DFT results

## Al4Sb3As (P-43m)
HSEsol results
computed band gap: 1.45 eV

## LuHgSn (F-43m)
GGA-PBEsol results
computed band gap: 0.00 eV

## Na₃Cu₃P₂ (P3̄m1)
an optimally tuned hybrid with spin-orbit coupling results
computed band gap: 1.56 eV

## Os2B (P63/mmc)
r²SCAN results
computed band gap: 0.00 eV

## BeAl₂S₄ (I4̄2m)
HSE06 results
computed band gap: 4.00 eV

## ZrO2 (P42/nmc)
GGA-PBE results
computed band gap: 4.06 eV
experiment: band gap = 5.8 eV (tetragonal)

## AgAuSn (R3m)
r²SCAN+SOC results
computed band gap: 0.00 eV

## carbon (Fd3̄m), uniaxial strain ∥ [001]: -0.8%
PBE0@PBE results
computed band gap: 5.69 eV
experiment: unstrained C (diamond, Fd-3m): band gap = 5.5 eV (300 K)

## ordered Mg₁.₅Zn₁.₅Al₂N₄ (C2)
GLLB-SC results
computed band gap: 3.37 eV

## boron nitride (Fmm2), freestanding sheet, layer count 4
rev-vdW-DF2 results
computed band gap: 3.65 eV
experiment: BN (hexagonal, P63/mmc): band gap = 5.9 eV (monolayer, 298 K, approximate value)

## BaSbH (Imm2)
HSE06 results
computed band gap: 0.00 eV

## Lu2Mo3O12 (Fmm2)
HSE06 results
computed band gap: 4.24 eV

## beta-SrCN2 (R-3m), +1.6% biaxial strain in the (0001) plane, other dimensions held
HSE06@PBE results
computed band gap: 4.29 eV

## 3R-silver indium oxide, P = 5 GPa
revTPSS results
computed band gap: 0.33 eV
experiment: AgInO2 (R-3m) at ambient pressure: band gap = 2.0 eV

## rock-salt cadmium oxide, uniaxial strain ∥ [111]: +1.6%
PBE+D3(BJ) results
computed band gap: 0.00 eV
experiment: unstrained CdO (Fm-3m): optical gap = 2.1 eV (mostly optical values, may exceed electronic gap)

## wurtzite boron phosphide
GW (G0W0@PBE) results
computed band gap: 1.75 eV
experiment: BP (F-43m): band gap = 2.0 eV (300 K)

## BaBe₂P₂ (I4/mmm)
r²SCAN+rVV10 results
computed band gap: 0.42 eV

## iron(III) fluoride (Cmcm)
r²SCAN+U results
computed band gap: 4.23 eV

## Rb2Zn2W3O12 (R3)
DD-r²SCANH with spin-orbit coupling results
computed band gap: 7.57 eV

## TlSrPbTaO₆ (P2₁)
HSE06 results
computed band gap: 3.10 eV

## Zr2Ag (I4/mmm)
r²SCAN results
computed band gap: 0.00 eV

## TlH₃S₂ (Pmma)
r²SCAN+rVV10 results
computed band gap: 2.19 eV

## K3TaS4 (Pnma)
DD-r²SCANH with spin-orbit coupling results
computed band gap: 4.86 eV

## CsBaInThTe₅ (Cmc2₁)
r²SCAN+rVV10 results
computed band gap: 1.14 eV